* Cs2HgGeS4 (C2): HSE06 calculated smallest direct gap 3.23 eV, calculated energy gap including spin-orbit interaction 3.14 eV, calculated SOC-corrected minimum direct gap 3.21 eV
* AsTeSe (C2/m): HSE06+D3 calculated smallest direct gap 0.25 eV, crystal density 6.02 g/cm^3, energy relative to competing phases 49 meV atom⁻¹
* TlMnF$_{4}$ (C2/c): HSE06 calculated smallest direct gap 3.60 eV, calculated energy gap including spin-orbit interaction 3.56 eV
* LuInO$_{3}$ (Ibca): HSE06 calculated smallest direct gap 3.60 eV
* CuAu-ordered AgInSe2 (P-4m2): HSE06 calculated smallest direct gap 0.73 eV, crystal density 5.60 g/cm^3, energy relative to competing phases 12 meV atom⁻¹; vs experiment: AgInSe2 (chalcopyrite, I-42d): band gap 1.2 eV (298 K), density 5.81 g/cm³ (X-ray)
* KBiSe$_{2}$ (R-3m): HSE06 calculated smallest direct gap 2.10 eV, calculated energy gap including spin-orbit interaction 1.17 eV, calculated SOC-corrected minimum direct gap 1.47 eV; vs experiment: band gap 1.09 eV (powder, diffuse reflectance); KBiSe2 (alloy, Fm-3m): band gap 0.84 eV (diffuse reflectance)
* PbZnTi$_{2}$O$_{6}$ (C2/c): r2SCAN calculated smallest direct gap 3.14 eV, calculated energy gap including spin-orbit interaction 2.93 eV
* Cu$_{2}$CdSiS$_{4}$ (Pmn2$_{1}$), with r2SCAN cell and atomic positions: r2SCAN0 calculated smallest direct gap 3.27 eV; vs experiment: band gap 2.52 eV (powder, UV/Vis/NIR diffuse reflectance)
* Eu$_{2}$YTaO$_{7}$ (Cmcm): HSE06 calculated smallest direct gap 3.16 eV
* hafnium tungstate (P2$_{1}$3): HSE06 calculated smallest direct gap 5.53 eV, calculated energy gap including spin-orbit interaction 5.40 eV
* AgZn$_{2}$InTe$_{4}$ (I-42m): r2SCANh calculated smallest direct gap 1.58 eV, calculated energy gap including spin-orbit interaction 1.33 eV, crystal density 5.76 g/cm^3, energy relative to competing phases 10 meV atom⁻¹
* KCuZrTe2Se (Cmcm): HSE06 calculated smallest direct gap 0.34 eV, calculated energy gap including spin-orbit interaction 0.21 eV, calculated SOC-corrected minimum direct gap 0.21 eV
* La$_{2}$YSi$_{6}$N$_{11}$ (P4bm): HSE06 calculated smallest direct gap 4.39 eV
* AcBeNpN$_{3}$ (P2$_{1}$/m): HSE06 calculated smallest direct gap 0.85 eV
* C$_{5}$H$_{11}$CuNO$_{7}$S (P2$_{1}$): HSE06 calculated smallest direct gap 3.40 eV
* Yb$_{3}$P$_{2}$S$_{8}$ (P-3m1): HSE06 calculated smallest direct gap 1.04 eV, calculated energy gap including spin-orbit interaction 0.50 eV, calculated SOC-corrected minimum direct gap 0.54 eV